ordered Mg0.5Cd0.25Zn0.25O in #121 by B3LYP (remark: without LO-TO splitting) → top zone-centre optical mode 524 cm⁻¹
ordered ZrS0.75Se0.5Te0.75 in #156 by rVV10 → atomic volume 26.6 Å3/atom
Dion–Jacobson Nb2LaRbO7 in #74, p-type transport by r2SCAN + SOC (remark: The holes are so heavy that they may hop rather than move in bands, which the calculation assumes) → Seebeck coefficient at 600 K and a carrier concentration of 1e+18 cm⁻³ 810 μV K⁻¹, Seebeck coefficient at 600 K and a carrier concentration of 1e+19 cm⁻³ 612 μV K⁻¹, Seebeck coefficient at 600 K and a carrier concentration of 1e+20 cm⁻³ 414 μV K⁻¹, Seebeck coefficient at 600 K and a carrier concentration of 1e+21 cm⁻³ 221 μV K⁻¹
potassium bromoplatinite in #123 by r2SCAN+rVV10 (remark: without LO-TO splitting) → top zone-centre optical mode 228 cm⁻¹ [experimental value: highest zone-centre phonon 232 cm⁻¹ (powder, far-infrared transmission)]
Bi2SbTe3 in P-3m1 by r2SCAN+rVV10 → electric field gradient Vzz at Sb -7.05 ×10²¹ V/m², Sb-site field-gradient asymmetry parameter 0.00, magnitude of the Sb quadrupole coupling constant 92.6 MHz, highest Sb NQR frequency 27.8 MHz
FeMn3Ta4 in #47 by r²SCAN → worst-axis ρ0λ 20.5 ×10⁻¹⁶ Ω m², transport spin polarization -11 %
SnZnCu2Te2Se2 in #5 by r2SCAN+rVV10 → net magnetic moment μ 0.00 μ_B/atom
In6N2P2SbAs in P1 by MACE-MPA-0 (machine-learned potential) → minimum optical phonon frequency ω_min at the Γ point (imaginary modes negative) 44.57 cm⁻¹
BaGe2As2 in #105, missing As atom (V_{As}) by HSE06 → (1+/0) charge transition level above the VBM 0.15 eV, donor ionization energy (1+/0) 0.55 eV, acceptor ionization energy (0/1−) 0.29 eV, (0/1−) charge transition level below the CBM 0.41 eV
K2Ag4S3 in C2/m by r²SCAN → rms displacement of S along the a axis at 298 K 0.151 Å, rms displacement u_rms of S along [010] at T = 298 K 0.130 Å, u_rms of S along c at 298 K 0.138 Å
PdCoFe2 in #225, double counting: fixed, bands: r2scan, kelvin: 600 by r2SCAN+DMFT at 600 K with a fixed double counting → magnetic-ion share of the DMFT DOS at the gap edge where that share is smaller (0 if gapless or if a wide band sets the gap) 0.00 %, mean persistent Fe moment (DMFT) 2.66 μB
monoclinic Pb3(PO4)2 in C2/c by r2SCAN shifted to the HSE06 gap + SOC → n∞ 2.05, electronic contribution to the dielectric constant 4.21, n(589 nm) 2.10, double refraction at long wavelengths 0.032, optical anisotropy Δn (589 nm) 0.037, Abbe no. 28 [experimental value: refractive index 1.97]
GaAs/In0.3125Al0.6875As0.0625P0.9375 on GaAs(001) by HSE06 + SOC → conduction-band offset (second layer minus the first layer) 0.003 eV, valence-band offset (first layer minus the second layer) 0.767 eV, calculated band gap of the first layer 1.304 eV, calculated band gap of the second layer 2.074 eV
monoclinic germanium monophosphide in #12, T/K = 600 by r2SCAN+rVV10 → a-axis phonon thermal conductivity κph 3.5 W/(m·K), κL along b 23 W/(m·K), c-axis phonon thermal conductivity kph 5.0 W/(m·K)
InRhSc2 in #123 by r²SCAN → incompressibility 94 GPa
InGaAs2(110) contacted by ScCu by r²SCAN → specific interface energy γi -1.13 J/m²
wurtzite-derived Mg2SbN3 in #36, vanadium atom occupying a Mg lattice site by r2SCAN with HSE06 band edges (remark: further charges may be stable) → (3+/2+) charge transition level above the VBM 0.64 eV, (3+/2+) charge transition level below the CBM 2.06 eV, (2+/1+) charge transition level above the VBM 1.51 eV, (2+/1+) charge transition level below the CBM 1.19 eV
Fe5Rb17O16 in #8 by r2SCAN+U → calculated density 4.21 g/cm³, energy relative to the most stable decomposition products -7 meV/atom
LaCa2LiSe4 in #10 by r2SCAN+rVV10 → conduction-band effective mass 0.48 m₀
Al10Si2O19 in #6 by r²SCAN → maximum longitudinal piezoelectric modulus e 0.39 C m⁻², largest longitudinal piezoelectric charge coefficient 4.1 pC/N, highest piezoelectric d constant for shear deformation 4.6 pC/N, unsigned hydrostatic piezo coefficient dh 2.1 pC/N, maximum longitudinal piezoelectric voltage coefficient 74.8 mV m/N, maximum k_t² 2.0 %
lead bismuth niobate in #36 by r²SCAN → mean force-constant self-term for Pb 101 N/m, mean force-constant self-term for Bi 185 N/m, mean force-constant self-term for Nb 475 N/m, mean force-constant self-term for O 177 N/m
lithium magnesium borate in #2 by PBEsol → minimum optical phonon frequency ω_min at the Γ point (imaginary modes negative) 168.4 cm⁻¹, ⟨ε∞⟩ 2.768, mean long-wavelength refractive index 1.664
antiperovskite Sc3BIn in Pm-3m by LDA → D(E) averaged from about 0.4 eV below to about 0.4 eV above EF 1.081 states/eV per atom
Sn3AgBa3 in #12 by r²SCAN → electron occupation of the 5p subshell per tin atom 3.6, DOS-weighted average of E − EF over occupied Sn 5p states -1.49 eV